DFT results

Q: What does r2SCAN+rVV10 give for trigonal BaSr2As2 (space group P-3m1)?
A: The vibrational entropy at 50 K is 38.0 J/(mol K), the vibrational entropy at 100 K is 96.0 J/(mol K), the vibrational entropy at 200 K is 173.0 J/(mol K), the vibrational entropy at 298 K is 221.0 J/(mol K), the vibrational entropy at 600 K is 307.0 J/(mol K) and the vibrational entropy at 1000 K is 370.5 J/(mol K).

Q: What does r2SCAN+rVV10 give for a-Hf-Si-O-N (cation ratio Hf:Si = 60:40, N/(N+O) = 0.5) (remark: a learned potential made the glass)?
A: The phonon entropy Sph (T = 300 K) is 2.07 k_B per atom and the vibrational zero-point energy is 84.0 meV per atom.

Q: What does r²SCAN give for tetragonal V5MoGe2 (space group P-4m2)?
A: The formation energy relative to the convex hull is 0.0 meV per atom, the E_coh per atom is 4.97 eV atom⁻¹, the DOS at the Fermi level is 1.13 per eV per atom, the bare Sommerfeld coefficient is 21.28 mJ/(mol K²) and the density is 7.59 g/cc.

Task: estimate the PBEsol+DMFT result for monoclinic HfTiWAl2Ga (space group Cm) (1 + 1 superlattice).
Answer: electronic specific-heat coefficient γ 9.918 mJ/(mol K²)

Q: What does r²SCAN give for monoclinic La2SiO4(CN2) (space group P21/c)?
A: The vibrational entropy at 50 K is 15 J/(mol K), the vibrational entropy at 100 K is 55 J/(mol K), the vibrational entropy at 200 K is 133 J/(mol K), the vibrational entropy at 298 K is 196 J/(mol K), the vibrational entropy at 600 K is 334 J/(mol K) and the vibrational entropy at 1000 K is 450 J/(mol K).

Task: estimate the PBEsol+DMFT result for trigonal TaNbCSe2 (space group P3m1).
Answer: electronic specific-heat coefficient γ 2.365 mJ/(mol K²)

Q: What does a learned potential, harmonic, at constant volume, without any electrons' part, on a structure that the potential relaxed and DFT didn't give for rock-salt zirconium nitride (ZrN) (space group Fm-3m)?
A: The harmonic phonon heat capacity at 298 K calculated with a machine-learned potential is 38.8 J/(mol K).
As measured, it has a heat capacity of 40.4 J/(mol K) (298 K).

Q: What does r²SCAN give for monoclinic Ni3In4 (space group C2/m)?
A: The formation energy relative to the convex hull is 89 meV per atom, the E_coh per atom is 3.50 eV atom⁻¹, the DOS at the Fermi level is 0.48 per eV per atom, the bare Sommerfeld coefficient is 7.98 mJ/(mol K²) and the density is 8.43 g/cc.

Q: What does r2SCAN+rVV10 give for monoclinic Tl2Sr3I8 (space group C2/m)?
A: The vibrational entropy at 50 K is 222 J/(mol K), the vibrational entropy at 100 K is 407 J/(mol K), the vibrational entropy at 200 K is 620 J/(mol K), the vibrational entropy at 298 K is 746 J/(mol K), the vibrational entropy at 600 K is 972 J/(mol K) and the vibrational entropy at 1000 K is 1138 J/(mol K).

Q: What does r2SCAN+rVV10 give for CdBeTe2 (space group Pmc21)?
A: The heat capacity at constant volume (50 K) is 38.8 J/(mol K), the heat capacity at constant volume (100 K) is 63.2 J/(mol K), the heat capacity at constant volume (200 K) is 83.2 J/(mol K), the heat capacity at constant volume (298 K) is 91.2 J/(mol K), the heat capacity at constant volume (600 K) is 97.2 J/(mol K) and the heat capacity at constant volume (1000 K) is 98.8 J/(mol K).

Q: What does r²SCAN give for monoclinic Ca4IrAu (space group C2/c)?
A: The formation energy relative to the convex hull is 0.0 meV per atom, the E_coh per atom is 3.67 eV atom⁻¹, the DOS at the Fermi level is 0.49 per eV per atom, the bare Sommerfeld coefficient is 6.90 mJ/(mol K²), the density is 5.42 g/cc and the DFT+SOC formation energy is -0.518 eV atom⁻¹.

Task: estimate the r2SCAN+rVV10 result for Rb4LiPa3S8 (space group R-3m).
Answer: formation energy relative to the convex hull 46 meV per atom, E_coh per atom 4.86 eV atom⁻¹, DOS at the Fermi level 0.39 per eV per atom, bare Sommerfeld coefficient 14.9 mJ/(mol K²), density 4.94 g/cc and DFT+SOC formation energy -1.718 eV atom⁻¹